Formula; Symmetry; Case; Functional; Remark; Result; observed
tetragonal Ag2Ca2Sr; P4/mbm, no. 127; -; r²SCAN; -; "closest Ag–Ag contact distance 2.89 Å; shortest Ca–Ag bond length 3.25 Å; shortest Sr–Ag bond length 3.31 Å"; -
orthorhombic Cu2LaGeN; Cmcm, no. 63; -; r²SCAN; -; "shortest Cu–N bond length 1.99 Å; shortest Cu–Ge bond length 2.45 Å; shortest La–N bond length 2.61 Å"; -
tetragonal AuCo2V2; P4/mbm, no. 127; -; r²SCAN; -; "CIE L* 81; colour parameter a* -1; CIELAB yellow-blue coordinate b* -2; CIELAB chroma C* 2"; -
monoclinic NiCsO2; C2/m, no. 12; -; r2SCAN+U; -; "effective electron mass at 12° to the ab-plane normal 4.4 m₀; b-axis electron effective mass 18 m₀; electron effective mass at 12° from the a axis 23 m₀"; -
rock-salt samarium monosulfide; Fm-3m, no. 225; 4f in valence; r2SCAN0; -; theoretical bandgap energy 0.89 eV; band gap 0.23 eV
orthorhombic Sc6SbS4; Cmcm, no. 63; -; r²SCAN; -; "antimony electric field gradient (Vzz) -11.8 ×10²¹ V/m²; asymmetry parameter η of the Sb EFG tensor 0.84; magnitude of the Sb quadrupole coupling constant 155 MHz; highest NQR transition frequency for Sb 42.1 MHz"; -
orthorhombic AgPdLaSr; Amm2, no. 38; -; r²SCAN; -; "reflectivity at 450 nm 46 %; reflectivity at 550 nm 49 %; reflectivity at 633 nm 51 %; reflectivity at 650 nm 51 %"; -
Dion–Jacobson Ta3Ba2CsO10; -; -; r²SCAN; -; in-plane (ab) hole effective mass 1.3 m₀; -
rhombohedral ZnSr; R-3m, no. 166; -; r2SCAN+rVV10; -; volume 33.9 Å³ per atom; -
amorphous Sb20Ge16Se64; -; -; r2SCAN+rVV10; "a learned potential made the glass; its conductivities tend to be high"; "Cahill-Pohl minimum thermal conductivity at 300 K 0.26 W/(m K); Cahill-Pohl minimum thermal conductivity at high temperature 0.26 W/(m K); compressional wave velocity 2.19 km/s; S-wave velocity 1.19 km/s"; -
cubic RhCoHfSc; F-43m, no. 216; -; r²SCAN; -; "unscreened plasma frequency 4.28 eV; Fermi-surface rms average of vF 5.69 ×10⁵ m/s; ρ0 × λ 16.1 ×10⁻¹⁶ Ω m²; degree of spin polarization of the current 92 %"; -
orthorhombic Al3AuLa2; Fmmm, no. 69; -; r²SCAN; -; "ħω_p (intraband, unscreened) 2.89 eV; minimum unscreened plasma energy over polarizations 2.43 eV; energy of the lowest-lying plasmon 12.66 eV; solar absorptivity of the opaque material 46 %; visible transmittance T_vis at a film thickness of 10 nm 30 %; width of the hyperbolic frequency range 0.00 eV"; -
inverse trirutile Mn2TeO6; P42/mnm, no. 136; -; r2SCAN+U; -; E_form -1.66 eV/atom; -
rhombohedral ThNH; R-3m, no. 166; neutral N vacancy (V_N); r2SCANh; -; vacancy-induced Δμ_tot 1 μ_B; -
orthorhombic Ti4ZrHfSc2Sb4; Amm2, no. 38; -; GGA-PBEsol; -; volume 20.0 Å³ per atom; -
wurtz-stannite Cu2MgSiS4(010) with a monoclinic Nb2O5(001) overlayer; -; -; r2SCAN+rVV10; -; "interface separation energy 0.48 J/m2; minimum distance across the interface d_min 2.00 Å; interface dipole (ID) 0.33 eV"; -